DFT results

Task: estimate the a hybrid's calculation of manganese's light (HSE06 ΔSCF on r2SCAN+U's structure, scaled to measurement) result for monoclinic ZnBF₅ [C2/c].
Answer: Mn²⁺ photoluminescence (PL) energy 2.13 eV